Within r2SCAN, NaYSi2O6 [C2/c] is found to have a conduction-band effective mass of 0.50 m_e.

RhPtGe2 [Pmn21] was studied in PET-OMat-S (machine-learned potential), where its formation enthalpy equals -0.53 eV per atom.

CaMg3Ti4O12 [R3] was studied in r2SCAN, where its net magnetic moment μ equals 0.00 Bohr magnetons per atom.

Sr5Al9 (01-12) [R-3m] (Al-terminated, with Sr beneath) was studied in r2SCAN, where its work function φ equals 2.64 eV.

Within r2SCAN, Ba2CuZn6Ga [R-3m] is found to have a mean Bader charge on barium atoms of 1.19 e, a mean Bader charge on copper atoms of -0.52 e, a mean Bader charge on zinc atoms of -0.21 e and a mean Bader charge on gallium atoms of -0.60 e.

Within r2SCAN+rVV10, CsFe4HC13O13 [Cc] is found to have an electric field gradient V_zz at Cs of -6.28 ×10²¹ V/m², an EFG asymmetry parameter η at the Cs site of 0.66, an unsigned quadrupole coupling constant (QCC) of Cs of 0.521 MHz, a highest ν_NQR(Cs) of 0.107 MHz, an electric field gradient V_zz at H of -0.72 ×10²¹ V/m² and an EFG asymmetry parameter η at the H site of 0.65.

Ca2RhCu3 [R-3m] was studied in r2SCAN, where its imaginary part of the interband dielectric function at 3 eV equals 8.2 and its imaginary part of the interband dielectric function at 5 eV equals 5.4.

A Ta_{Ti} center in TiNb2Ru3 [P4/mmm] (1-in-4 replacement) was studied in PBEsol, where its electronic DOS in a window of about ±0.4 eV centered on the Fermi energy equals 0.912 states/eV per atom.

4H-carborundum was studied in r2SCAN, where its maximum Pockels coefficient r_max equals 0.30 pm/V, its largest EO figure of merit n³r equals 5.09 pm/V and its highest n³r normalized by the relative permittivity in the field direction equals 0.52 pm/V.

Tl2SnCl6 [Fm-3m] was studied in PBEsol, where its calculated bandgap energy equals 2.29 eV.

Within r2SCAN with spin–orbit coupling, n-type carriers in rhombohedral silver bismuth diselenide (remark: The undoped crystal's own electrons and holes change the coefficient by 10 μV/K or more up to 10¹⁸ per cm³ at 300 K, up to 10¹⁹ at 600 K and up to 10²⁰ at 900 K, and the second set's often at heavier doping and lower temperature too. Those values, of which some even have their sign reversed, hang on the gap, and on giving electrons and holes the same relaxation time. r2SCAN usually makes a gap too narrow. HSE06 gives these bands a gap of 0.38 eV) is found to have a (S²σ/τ)_max at T = 300 K subject to abs(S) ≥ 100 μV/K of 5.7 ×10¹⁰ W/(m K² s) and a (S²σ/τ)_max at T = 600 K subject to abs(S) ≥ 100 μV/K of 21 ×10¹⁰ W/(m K² s).

rhombohedral perovskite potassium niobium oxide was studied in PBEsol (remark: without LO-TO splitting), where its ω_max(Γ) equals 568 cm^-1. Experiment gives KNbO3 (R3m) a highest zone-centre phonon of 600 cm⁻¹ (A1(TO) frequency).

Within r2SCAN, BaRhP [Cmce] is found to have an elastic stiffness constant C11 of 87.4 GPa, an elastic stiffness constant C12 of 34.6 GPa, an elastic stiffness constant C13 of 34.6 GPa, an elastic stiffness constant C22 of 184 GPa, an elastic stiffness constant C23 of 94.1 GPa and an elastic stiffness constant C33 of 182 GPa.

Within r2SCAN+rVV10, amorphous Si44H35C21 at 1.864 g/cm³ (remark: a learned potential made the glass; the alloy has partly unmixed) is found to have a harmonic c_V at 500 K of 1.17 J g⁻¹ K⁻¹ and a harmonic c_V at 600 K of 1.26 J g⁻¹ K⁻¹.

Cr on Sr's site in Ba2SrO3 [Immm] was studied in r2SCAN with HSE06 band edges, where its E_CBM - E(+4/+3) equals 3.29 eV, its E(+3/+2) - E_VBM equals 1.31 eV, its E_CBM - E(+3/+2) equals 2.23 eV, its E(+2/+1) - E_VBM equals 2.36 eV and its E_CBM - E(+2/+1) equals 1.18 eV.

Within r2SCAN+rVV10, VTe2 [R-3m] is found to have an ionisation energy of the monolayer of 5.32 eV, an electron affinity (EA) of a single layer of 4.97 eV, a net magnetisation M of the isolated layer of 1 μB per formula unit, a layer thickness z_max − z_min from atomic coordinates of 3.47 Å, a repeat distance per layer in the bulk of 6.90 Å and a shortest interatomic distance between layers of 4.03 Å.